DFT results

LaYAu2Si2 (space group P-3m1) by r²SCAN => ε′(633 nm) -3.1, imaginary permittivity ε″ at 633 nm 15
As1 In2 P1 (space group #8), (010) facet, slab thickness = 4.2 Å by HSE12 => theoretical E_g 2.5 eV
Ag1 Hg1 S1 (space group #12) by r²SCAN (remark: doubtful: two programs disagree under PBEsol) => average nearest-neighbor distance ⟨d_NN⟩ 2.403 angstrom
h-barium metatitanate by r2SCANh => formation energy from the elements -3.4 eV/atom; vs expt.: BaTiO3 (P4mm): formation enthalpy -1659.8 kJ/mol (298 K)
C2 Fe1 Y1 (space group #9) by r2SCAN+SOC => m_orb(Fe) for M ∥ b 0.029 μB
Co1 Hf4 Pt3 (space group #6) by r²SCAN => mean distance between the cobalt site and the 9 closest atoms 2.754 angstrom
Li2AmBr6 (space group P-31m) by HSE => theoretical monolayer band gap 1.29 eV
Cu1 Fe1 O6 Pb2 Sr2 (space group #26) by r2SCAN+U => energy above the convex hull 10 meV/atom, calculated density 7.13 g/cc, heat of formation with spin-orbit effects included -1.897 eV/atom
T′-phase praseodymium cuprate by r2SCAN+U => average volume per atom 14 Å3/atom; vs expt.: volume 13.69 Å³/atom (diffraction)
La2Pt4ZnAl3 (space group P-4m2) by r²SCAN => mean Bader effective charge Q_B of La 1.65 e, mean Bader effective charge Q_B of Pt -2.25 e, mean Bader effective charge Q_B of Zn 0.29 e, mean Bader effective charge Q_B of Al 1.81 e
Co1 F3 O1 (space group #12) by r2SCAN+U+rVV10 => shear elastic modulus 13.9 GPa, Young's modulus 38.0 GPa, negative ratio of transverse to axial strain 0.36, calculated density 3.75 g/cc, bulk modulus of elasticity 30.9 GPa, universal elastic anisotropy index 19
LuVO₄ (lutetium vanadate) (space group #63) by HSE => theoretical E_g 4.9 eV; vs expt.: LuVO4 (I41/amd): band gap 3.87 eV (luminescence excitation spectra)
Ge1 Ni6 V1 (space group #123) by r²SCAN => ε′(633 nm) -11, imaginary permittivity ε″ at 633 nm 36
As1 In1 S4 (space group #82), Asᵢ, growth conditions giving the lowest defect formation energy by r2SCAN+rVV10 with HSE06 band edges (remark: further charges may be stable) => formation energy E_f of the defect with charge +3 for a Fermi level at the top of the valence band -0.93 eV, formation energy E_f of the defect with charge +2 for a Fermi level at the top of the valence band -0.47 eV, formation energy E_f of the defect with charge +1 for a Fermi level at the top of the valence band 0.53 eV, formation energy E_f of the defect with charge 0 for a Fermi level at the top of the valence band 1.85 eV, formation energy E_f of the defect with charge -1 for a Fermi level at the top of the valence band 3.53 eV
In2 Pt2 Y1 (space group #164) by r²SCAN => ε′(633 nm) -0.71, imaginary permittivity ε″ at 633 nm 25
TiSi2O6 (space group C2/c), at 300 K by r²SCAN => frequency at 50% cumulative lattice thermal conductivity 93 cm-1, frequency at 90% cumulative lattice thermal conductivity 286 cm-1